Formula	Symmetry	System	observed	Theory	Remark	Result
IrKS₂	R-3m	-	-	DFT-r2SCAN	-	net magnetization 0.00 μ_B/atom
NaGeAs	R3m	temperature: 900, doping: 20	-	a constant relaxation time in r2SCAN with spin-orbit coupling	-	S (n-type, 10²⁰ cm⁻³, 900 K, constant τ) -247 μV/K; S (p-type, 10²⁰ cm⁻³, 900 K, constant τ) 249 μV/K
LiIO₃	P6₃	-	-	the Bethe-Salpeter equation (on r2SCAN's bands)	-	Bethe-Salpeter binding energy E_b of the first singlet exciton 1.209 eV; E(first bright exciton) − E(S_1) 56 meV; E(first non-dark singlet) − E(S_1) 56 meV; total oscillator strength f_tot of the first bright exciton 2.22 per nm³; oscillator strength of the first bright exciton along its strongest polarization direction 3.3 per nm³; E(S_1) − E(T_1) 570.8 meV
HfTaSe4	C2/m	sheet, 2 layers	-	PBE+D3(BJ)	-	cleavage energy 0.56 J m⁻²
FeNaS₂	Pbca	-	FeNaS2 (I222): volume 22.84 Å³/atom (diffraction)	DFT-r2SCAN	-	average volume per atom 22.3 Å3/atom
(010) GeSiO₄ surface	Cmmm	slab thickness = 15.3 Å	-	PBE0@PBE	-	computed E_gap 4.94 eV
NbLuNS	P6₃mc	-	-	DFT-PBE	-	density ρ 8.88 g/cm³; formation energy with respect to competing phases 221 meV/atom; cohesive energy 6.21 eV atom⁻¹; total density of states (TDOS) at E_F 0.45 per eV per atom
ZnSiN₂	P3m1	+2% biaxial strain in (10-10), no Poisson relaxation	-	DFT-PBEsol	-	electron effective mass m* 0.21 m0
FeF₂	P2/m	-	-	r2SCAN+U+rVV10	-	computed minimum direct band gap 2.73 eV
AlSb	R-3m	isolated sheet, thickness 1 layer	-	r2SCAN+D3(BJ)	doubtful: two programs disagree under rev-vdW-DF2	cleavage energy 0.46 J m⁻²
AuBi₂O₄Br	P4/mbm	-	-	r2SCAN+rVV10	-	computed E_gap 1.21 eV
W₂InRbO₈	P-3m1	-	-	DFT-HSE06	-	net magnetization 0.00 μ_B/atom
hcp K	P63/mmc	-	K (Im-3m): resistivity 7.19 μΩ cm (electrical conductivity), resistivity 7 μΩ cm (273 K)	DFT-r2SCAN	-	basal-plane resistivity due to electron-phonon scattering at 300 K 3.230 μΩ cm; phonon contribution to the c-axis resistivity at 300 K 3.298 μΩ cm; mean free path l_e of conduction electrons at 300 K 70.77 nm
MnSbO₄	I4₁md	-	-	DFT-PBE	-	ΔH_f -1.46 eV atom⁻¹
Ga4AlP5	R3m	(11-20) surface, 3.9 Å film	-	DFT-r2SCAN	-	surface ionisation energy 5.93 eV
Ga₂O₃	Pmn2₁	-	Ga2O3 (C2/m): formation enthalpy -256 kcal/mol	DFT-r2SCAN	-	ΔH_f -2.02 eV atom⁻¹
rhombohedral MoS₂	-	isolated sheet, number of layers: 3	-	PET-OMat-S+D3(BJ) (machine-learned potential)	-	cleavage energy 0.51 J m⁻²
spinel In₂ZnO₄	-	-	-	DFT-PBEsol	without LO-TO splitting	top zone-centre optical mode 575 1/cm
Cr₃CuO₆	R3	-	-	r2SCAN+U	-	formation energy with respect to competing phases 4 meV/atom
Tl3TaSe4	I-43m	temperature: 600, doping: 21	-	a relaxation time of 10 fs in r2SCAN with spin-orbit coupling	-	peak thermoelectric power factor (PF) for electrons at 600 K with a constant relaxation time of 10 fs 31.7 μW/(cm K²); (S²σ)_max for hole doping (CRTA, τ = 10 fs, T = 600 K) 51.3 μW/(cm K²)
rutile GeO2	P42/mnm	-	shear modulus 150.8 GPa (rutile structure, 298 K, isotropic average), Young's modulus 378 GPa (tetragonal), C11 337.2 GPa (single crystal, ultrasonics), C12 188.2 GPa (rutile structure, 298 K), C13 187.4 GPa (single crystal, ultrasonics), C33 599.4 GPa (single crystal, ultrasonics)	DFT-PBEsol	-	Hill-averaged shear modulus G_H 132.8 GPa; E_VRH 334.0 GPa; C11 293.6 GPa; C12 171.6 GPa; C13 166.8 GPa; C33 534.0 GPa
Sm	P63/mmc	(0001) surface, 6.1 Å film	-	DFT-PBE	-	surface energy σ 0.56 J m⁻²
VKCl₂F₂	P4/mbm	-	-	r2SCAN+U	-	density ρ 2.71 g/cm³; formation energy with respect to competing phases 4 meV/atom
Sn	Imma	-4.5% biaxial strain in (001), no Poisson relaxation	unstrained Sn (α, Fd-3m): band gap 0.0 eV (300 K)	DFT (LDA)	-	computed E_gap 0.00 eV
TlBa4Cu3O8	I4/mmm	-	-	DFT-r2SCAN	-	maximum local magnetic moment 0.41 Bohr magnetons; magnetisation μ_0M 0.00 T; E(lowest non-FM order) − E(FM) -30.4 meV per magnetic atom
Sr3CuRu2O9	C2/c	-	-	DFT-HSE06	-	maximum local magnetic moment 1.50 Bohr magnetons; magnetisation μ_0M 0.06 T; E(lowest non-FM order) − E(FM) -34 meV per magnetic atom
SnTiSSe₃	Cm	isolated sheet, number of layers: 3	-	DFT (LDA)	-	cleavage energy 0.27 J m⁻²
TiOsP	Pnma	-	-	DFT-PBE	-	net magnetization 0.00 μ_B/atom
BSb	F-43m	-	-	AM05	-	average volume per atom 17.9 Å3/atom
CsVTeO6	Ima2	-	-	DFT-HSE06	-	computed minimum direct band gap 3.59 eV; density ρ 5.28 g/cm³
AlCuO₂	R-3m	-	volume 10.04 Å³/atom (diffraction)	DFT-PBEsol	-	average volume per atom 9.2 Å3/atom
(100) MoWTa surface	Fmm2	slab thickness = 8.0 Å	-	DFT-PBE	-	surface energy σ 3.45 J m⁻²